Calculated properties

* BaSnS2 (P21/c): r2SCAN+rVV10 formation energy -1.53 eV/atom
* Ho4Ni2InGe4 (C2/m, no. 12): r²SCAN colour CIELAB (L*) 76, colour CIELAB (a*) 0.00, colour CIELAB (b*) 3, colour CIELAB (C*) 3
* CaNb2O6(110) covered by ScSe(100): r2SCAN+rVV10 with HSE06 band edges (remark: this method failed a lab check: a barrier's change between two metals on one substrate) electron barrier 0.454 eV, hole barrier 4.83 eV
* BaS3 (P-421m), +1.5% biaxial strain in the (001) plane: vdW-DF-C09 volume 24.4 Å³/atom [observed: unstrained BaS3 (P21212): volume = 24.16 Å³/atom (diffraction)]
* Na3Sr3Bi2P (P-62m): r2SCAN+rVV10 shifted to the HSE06 gap refractive index at long wavelengths 2.96, electronic permittivity 8.78, refractive index at 589 nm 3.78, birefringence at long wavelengths 0.028, birefringence at 589 nm 0.865, onset of direct absorption at 1 per μm 1.47 eV
* scheelite-type yttrium arsenate: r2SCAN+rVV10 largest acousto-optic figure of merit for longitudinal sound 0.17 10⁻¹⁵ s³/kg, largest Brillouin figure n⁷p²/ρv 9.7 10⁻⁹ m² s/kg, change of the mean refractive index with pressure 0.57 10⁻³ per GPa, largest stress-optic coefficient 4.15 per TPa
* SrAuSi (P63/mmc), neutral Au vacancy, 24-atom cell, from the pure elements: r2SCAN+SOC (remark: doubtful: it includes the strain energy of another functional's geometry) formation energy 2.35 eV
* CaGeN2 (I-42d): AMSET without the carriers' screening of phonons (r2SCAN's bands fitted to HSE06's, with spin-orbit coupling) mobility of electrons at 300 K by AMSET 109 cm²/(V s), peak power factor with electrons at 300 K by AMSET 1.7 μW/(cm K²), Seebeck coefficient with 10¹⁹ electrons per cm³ at 300 K by AMSET -126 μV/K, peak figure of merit with electrons at 300 K for an assumed lattice 0.05, mobility of electrons at 300 K by AMSET along the second-best axis 105 cm²/(V s), rate at which polar phonons scatter electrons in the pure crystal at 300 K 32.5 per ps
* half-Heusler YPdBi (F-43m), Te on Bi's site: HSE06 (remark: further charges may be stable) transition level above valence band (+1/0) 0.28 eV, transition level below conduction band (+1/0) 0.02 eV
* Cs2LuAgF6 (Fm-3m, no. 225): r²SCAN formation energy -3.22 eV/atom
* LaAgZn3 (P63/mmc, no. 194): r²SCAN resistivity times mean free path along worst axis 19.0 ×10⁻¹⁶ Ω m²
* PbYCuS3 (Pnma, no. 62): r²SCAN theoretical least direct gap 1.89 eV, theoretical band gap with spin-orbit coupling 1.46 eV
* Nb2W4Mo3 (P-3m1, no. 164): GGA-PBEsol (remark: without LO-TO splitting) highest zone-center phonon 251 cm-1
* BaRhSbF (P4/nmm, no. 129): r²SCAN density 6.89 g/cm³
* SrPb2Te3 (P-3m1, no. 164): r2SCAN+SOC hole mass (harmonic mean over directions) 0.174 m_e
* PtSe2 on GaGeTe: r2SCAN+rVV10 with HSE06 band edges electron barrier from the lower sheet into the upper -0.305 eV
* La2NF(0001) slab (R-3m, no. 166): RPBE adsorption energy of N by RPBE -1.29 eV
* AcAlMoO6 (P312): HSE06 theoretical least direct gap 3.52 eV, theoretical band gap with spin-orbit coupling 3.45 eV, theoretical least direct gap with spin-orbit coupling 3.45 eV
* SrFeGa3 (Pm-3m, no. 221): r²SCAN magnetic moment 0.00 μB/atom
* YRh2Si4 (Pnma, no. 62): r²SCAN permittivity at 633 nm (ε1) 12, permittivity at 633 nm (ε2) 17
* TmAgS2 (I41md, no. 109): r2SCAN shifted to the HSE06 gap (remark: 4f levels left out) theoretical onset above band gap 1.40 eV, onset of direct absorption at 10 per μm 3.67 eV, direct absorption at 589 nm 0.00 per μm, efficiency of an ideal solar cell 0.5 μm thick by direct absorption 1.2 %
* Sr2LaSbO6 (P21/c, no. 14): r²SCAN electron Frohlich coupling 2.74, electron polaron binding 165 meV, electron polaron mass 1.2 m_e, mean longitudinal polar phonon 58 meV
* PtTl2F6 (P-3m1), -1.5% uniaxial strain along [1-100]: HSE06 onset of strong absorption (10 per μm) 4.040 eV, reflectance at 589 nm 9.735 %, refractive index at 589 nm 1.907, extinction coefficient at 589 nm 0.000, refractive index at 193 nm 2.256, extinction coefficient at 193 nm 0.060
* MgZnZrO4 (Imma, no. 74): r²SCAN quadrupole coupling size (Zn) 7.56 MHz, highest NQR line (Zn) 2.11 MHz, field gradient Vzz (Zr) -6.82 ×10²¹ V/m², field gradient's asymmetry (Zr) 0.84, quadrupole coupling size (Zr) 29.0 MHz, highest NQR line (Zr) 7.88 MHz
* NaPd6Si4 (P-6m2, no. 187): r²SCAN bulk modulus 155 GPa
* TiCo2PdSi4 (Pm, no. 6): r²SCAN density of states within about 0.2 eV of the Fermi level 0.431 states/eV per atom
* LaPd3Pt2 (P6/mmm): r²SCAN states at the Fermi level 0.79 per eV per atom
* V9Fe4B2 (Cmmm, no. 65): r²SCAN volume 11.8 Å³/atom
* Pt3CuB (C2/m, no. 12): r²SCAN elastic constant (C46) 3.1 GPa
* SrMg2N2 (P-3m1), Fe on Mg's site: r2SCAN with HSE06 band edges transition level below conduction band (+4/+3) 2.80 eV, transition level below conduction band (+3/+2) 2.73 eV, transition level above valence band (+2/+1) 0.39 eV, transition level below conduction band (+2/+1) 2.52 eV
* Y2IrCu3Ge4 (P-4m2, no. 115): r²SCAN colour CIELAB (L*) 77, colour CIELAB (a*) 2, colour CIELAB (b*) -1, colour CIELAB (C*) 3
* Nd6IrBr10 (P-1, no. 2): r2SCAN+rVV10 net spin moment without 4f moments (with spin-orbit coupling) 0.90 μB per formula unit